formula	symmetry	case	functional	result	measured
Ti-In-Pb compound Ti8InPb	P4/m, tetragonal	-	r²SCAN	max. atomic moment 0.60 Bohr magnetons; magnetisation μ0M 0.00 T; abs((N_↑ − N_↓)/(N_↑ + N_↓)) at EF 0.0 %; energetic preference for ferromagnetism over the lowest-lying alternative ordering -3.4 meV per magnetic atom	-
CaCrO4	I41/amd	-	r²SCAN+rVV10	crystallographic density Dx 3.22 g/cm3; energy relative to competing phases -167 meV per atom; cohesion energy 5.46 eV atom⁻¹	density 3.12 g/cm³
fluorite-type purple plague	-	-	PBEsol	unit-cell edge length a 6.003 angstrom; crystallographic density Dx 7.704 g/cm3; mean nearest-neighbor separation 2.599 angstrom; shortest bond length from Au to its first coordination sphere 2.599 angstrom; longest Au–X distance (X = first-shell neighbor) 2.599 angstrom	a = 5.996 Å (287 K, specimen composition Al1.95Au, X-ray diffraction), density 7.71 g/cm³ (fcc, X-ray density from lattice constant)
corundum-type gallium oxide	-	-	PBEsol	Hill shear modulus 94.90 GPa; isotropic Young's modulus in the Voigt–Reuss–Hill (VRH) scheme 248.7 GPa; second-order elastic constant C11 383.0 GPa; second-order elastic constant C12 175.7 GPa; second-order elastic constant C13 130.1 GPa	Ga2O3 (R-3c): Young's modulus 283.4 GPa (film, (0001) face, nanoindentation); Ga2O3 (β, C2/m): shear modulus 88 GPa (298 K, Voigt average of measured single-crystal stiffnesses)
WMoN2	Imm2	-	PET-MAD-S 1.6 (machine-learned potential)	mean atomic volume 10.1 Å^3/atom	-
Li-Sn-Bi compound LiSnBi	F-43m, cubic	-	r²SCAN	crystallographic density Dx 7.19 g/cm3; energy relative to competing phases 117 meV per atom; cohesion energy 2.54 eV atom⁻¹; DOS(EF) 0.11 per eV per atom	-
CdHgBr4	C2/m	sheet, 1 layer	PBE+D3(BJ)	conduction band minimum below the vacuum level 4.80 eV	-
Mg-Ni-Pt-Sn compound Mg2NiPtSn2	P-4m2, tetragonal	-	r²SCAN	volume-normalized absorption cross-section of a small spherical particle in water, averaged over λ = 700–1350 nm 3.7 μm² per μm³; volume-normalized absorption cross-section of a small spherical particle in water, averaged over λ = 400–700 nm 32.4 μm² per μm³	-
Y3O4Br	Cmcm, orthorhombic	-	r²SCAN+rVV10	ΔEf -3.67 eV atom⁻¹	-
FeN (iron mononitride)	P63mc, hexagonal	double counting: following, kelvin: 600	PBEsol+DMFT at 600 K	smaller of the magnetic-ion shares of the valence and conduction band edge states in DMFT, taken as 0 when no gap exists or a wide band sets it 64 %	-
Ba2Pt3	Cmce	-	r²SCAN+rVV10	calculated band gap 0.00 eV	-
double perovskite cesium silver indium bromide	Fm-3m, cubic	-	an optimally tuned hybrid (PBE-based, with a spin-orbit correction)	calculated Eg,dir − Eg,fund (OT hybrid functional) 0.00 eV	-
BaYb2Au2Sb2 (barium ytterbium gold antimonide)	Immm, orthorhombic	non-spin-polarized	PBE	crystallographic density Dx 9.22 g/cm3; cohesion energy 3.27 eV atom⁻¹; DOS(EF) 1.07 per eV per atom	-
Sn2NbS2	R3m	-	r²SCAN	ΔEf -0.70 eV atom⁻¹	-
GdNb2Mo2H5	I4/mmm	-	r²SCAN	crystallographic density Dx 8.28 g/cm3; cohesion energy 4.25 eV atom⁻¹; DOS(EF) 0.40 per eV per atom	-
cuprite (cuprous oxide)	-	P = 15 GPa	PBEsol	lowest optical phonon frequency at Γ (imaginary shown as negative) 50.65 cm^-1; optical anisotropy Δn (ne − no) 0.000	-
RbIrPbH6 (rubidium iridium lead hydride)	R3m, rhombohedral	-	at 0 K, r²SCAN	maximum clamped Pockels coefficient r^S 26.91 pm/V; constant-strain EO figure of merit n³r in the most favorable direction 282.8 pm/V; maximum clamped EO figure of merit n³r/εr (εr in the field direction) 16.94 pm/V	-
Sc2InAlGaN5	Cm, monoclinic	under biaxial strain of +1.5% in the (001) plane	PBE	hole effective mass mh* harmonically averaged over directions 0.496 m_0; strain-induced change in total energy 5.533 meV per atom; avg. in-plane stress (+ = tension) 5.244 GPa	-
half-Heusler TaFeSb	F-43m	-	PBEsol, at 300 K with vibrations	atomic volume at room temperature with phonon contributions (PBEsol) 17.11 Å^3/atom	-
BaH2 (barium hydride)	P42/mnm, tetragonal	-	r²SCAN	total magnetic moment per atom 0.00 μB per atom	-
LiCrVF6 (lithium chromium vanadium fluoride)	P-31c, trigonal	-	r²SCAN+rVV10	ΔEf -3.16 eV atom⁻¹	-
LiPaP2 (lithium protactinium phosphide)	I41/amd, tetragonal	-	r²SCAN	electronic part of the relative permittivity (εel) 14.47	-
Na2CrF4 (sodium chromium fluoride)	P21/c, monoclinic	-	r²SCAN	crystallographic density Dx 3.27 g/cm3; energy relative to competing phases 86 meV per atom; cohesion energy 4.18 eV atom⁻¹	-
AlInP2	P-4m2	-	r²SCAN	mean atomic volume 22.9 Å^3/atom	-